DFT results

WMoC (I-4m2) was studied in PET-MAD-S 1.6 (machine-learned potential), where its bulk modulus equals 297 GPa.

Br$_{4}$CaSn (Pmc2$_{1}$) was studied in r²SCAN+rVV10, where its crystallographic density D$_{x}$ equals 4.63 g/cc and its atomization energy per atom equals 3.46 eV per atom.

Within HSE, K$_{2}$Pt (Fm$\bar{3}$m) is found to have a theoretical direct band gap of 2.37 eV.

Within r²SCAN+rVV10, scandium(III) telluride (Sc$_{2}$Te$_{3}$) (Immm) is found to have a lowest optical phonon frequency at Γ of 56 cm⁻¹ and a maximum phonon frequency ω$_{max}$ at Γ (with NAC) of 256 cm⁻¹.

Within PBE+D3(BJ), InGa2As3 (I-4m2) is found to have a V/N of 25 Å³/atom.

Within r²SCAN, CaNiZn (P6$_{3}$/mmc) is found to have a crystallographic density D$_{x}$ of 4.66 g/cc, an atomization energy per atom of 2.91 eV per atom and a total DOS at the Fermi energy of 0.50 per eV per atom.

Within PET-OMat-S (machine-learned potential), MgZnO2 (P-6m2) is found to have a lowest Γ-point phonon frequency excluding acoustic modes (imaginary reported as negative) of 193.9 cm⁻¹.

Cl$_{2}$FOP (Cmc2$_{1}$) was studied in r²SCAN+rVV10, where its magnetic moment equals 0.0 μ_B/atom.

Within r²SCAN+U, CoCuLi$_{2}$O$_{4}$ (R$\bar{3}$m) (remark: the magnetic order is undecided) is found to have a maximum on-site magnetic moment of 1.02 μ_B, a net magnetization of 0.35 T and an energetic preference for ferromagnetism over the lowest-lying alternative ordering of 0.0 meV per magnetic atom.

Within SevenNet-0 (machine-learned potential), Al$_{2}$RuTa (I$\bar{4}$m2) (remark: without LO-TO splitting) is found to have a highest-frequency Γ mode without LO–TO splitting of 298 cm⁻¹.

Within PBE+SOC, L12 NbRh$_{3}$ (cell parameters taken from HfRh$_{3}$) is found to have a DOS near E$_{F}$ (about ±0.2 eV) of 0.640 states/eV per atom and a Fermi-surface average of v$_{F}$ of 4.750 10⁵ m/s.

Within r²SCAN, AlBa$_{4}$Si$_{3}$ (Amm2) is found to have an E$_{form}$ of -0.5 eV per atom.

Within GGA-PBE, LuRuGe (Pnma) is found to have a crystallographic density D$_{x}$ of 10.63 g/cc, a formation energy with respect to competing phases of 18 meV per atom, an atomization energy per atom of 5.57 eV per atom and a total DOS at the Fermi energy of 0.82 per eV per atom.

Within r²SCAN, CsCoO2 (Fd-3m) is found to have a theoretical direct band gap of 0.96 eV.

Within r²SCAN+U with independent particles and HSE06's gap, at 400 nm, CoMg$_{2}$O$_{3}$ (Immm) (gap: HSE06, wavelength: 400, thickness: 500) is found to have a refractive index n at 400 nm (below the direct band gap) of 1.90 and a refractive-index anisotropy Δn at 400 nm (when below the direct energy gap) of 0.043.

Within r²SCAN, PbYCuSe2S (Cmcm) is found to have a high-frequency dielectric constant ε$_{∞}$ (r2SCAN) of 9.93.

Cr$_{3}$F$_{20}$FeMn$_{4}$ (P$\bar{1}$) was studied in HSE, where its theoretical band-gap energy equals 2.9 eV.

Within derived from perturbation theory for the dielectric response (r²SCAN), Cl$_{2}$I$_{4}$IrRh (C2) is found to have a principal refractive index difference n$_{z}$ − n$_{y}$ (n$_{x}$ ≤ n$_{y}$ ≤ n$_{z}$) of 0.277.

hcp rhenium (P6$_{3}$/mmc) was studied in GGA-PBEsol, where its lowest Γ-point phonon frequency excluding acoustic modes (imaginary reported as negative) equals 91.80 cm⁻¹, its ab-plane electron-phonon resistivity at 300 K equals 14.23 μΩ-cm, its ρ$_{ph}$(300 K) along c equals 10.04 μΩ-cm, its λ$_{ep}$ equals 0.675 and its average distance an electron travels between collisions at 300 K equals 5.516 nm. Experiment gives it a resistivity of 21.02 μΩ cm (hcp, single crystal, in the basal plane, 300 K), a resistivity of 17.63 μΩ cm (hcp, single crystal, along c, 300 K) and an electron–phonon coupling constant of 0.46 (by McMillan's formula, McMillan formula from Tc and Debye temperature).

Within r²SCAN, Ga-doped 4H-SiC (10^16.5 cm⁻³) grown at 2200 °C with an anion share of 1 is found to have a decimal logarithm of the hole number density per cubic centimetre of 16.25, an acceptor ionization energy of 0.183 eV and a supersaturation expressed as a chemical potential difference of -2.15 eV.

Within GLLB-SC, BaBi$_{2}$Mg$_{2}$ (P$\bar{3}$m1) (remark: doubtful) is found to have a conduction-band effective mass of 0.32 m_e.

H$_{2}$O$_{4}$RbTa (P31m) was studied in r²SCAN, where its formation energy with respect to competing phases equals 10 meV per atom.

Within r²SCAN+rVV10, KZnBi2 (I4/mmm) is found to have a V/N of 32 Å³/atom.

GePtZr (F$\bar{4}$3m) (uniaxial strain ∥ [110]: -3%) was studied in GGA-PBEsol, where its bulk modulus equals 166 GPa.

Within DFT-LDA, a neutral Al vacancy (next to 3 Cd and 1 Pt) in NiPtCd2Al8 (P2/m) (24-atom cell, from the pure elements) (remark: doubtful: it includes the strain energy of another functional's geometry) is found to have a ΔE$_{f}$ of 0.9 eV.

S$_{2}$SeZr (P2$_{1}$/m) was studied in r²SCAN+rVV10, where its E$_{form}$ equals -1.4 eV per atom.

Within r²SCAN, TaNbC2 (P-6m2) is found to have a DOS near E$_{F}$ (about ±0.2 eV) of 0.791 states/eV per atom, a Fermi-surface average of v$_{F}$ of 3.593 10⁵ m/s, a G$_{H}$ of 117.7 GPa, an E$_{VRH}$ of 311.2 GPa, an elastic stiffness coefficient c$_{11}$ of 504.7 GPa and an elastic stiffness coefficient c$_{12}$ of 171.2 GPa.

Within r²SCAN, Ir$_{3}$Si (Pm$\bar{3}$m) (cell parameters taken from Ni$_{3}$Si) is found to have a DOS near E$_{F}$ (about ±0.2 eV) of 0.664 states/eV per atom, an intraband plasma frequency ω$_{p}$ (isotropic average) of 6.665 eV and a direction-averaged ρλ of 6.444 10⁻¹⁶ Ω m².

zincblende zinc sulfide (-2% isotropic strain within the (111) plane) was studied in GGA-PBE, where its static dielectric constant κ equals 9. Experiment gives unstrained ZnS (sphalerite, F-43m) a static permittivity of 8.3 (at 10^12 Hz).

Within SevenNet-0 (machine-learned potential), rhombohedral antimony (R$\bar{3}$m) (+2% isotropic strain within the (0001) plane) is found to have a lowest Γ-point phonon frequency excluding acoustic modes (imaginary reported as negative) of 88.10 cm⁻¹.

BBaF$_{3}$O (P2$_{1}$) was studied in DD-r²SCANH with spin-orbit coupling, where its theoretical band-gap energy equals 12.0 eV.

Al$_{2}$Ba$_{3}$Si$_{2}$ (Immm) was studied in r²SCAN, where its E$_{form}$ equals -0.5 eV per atom.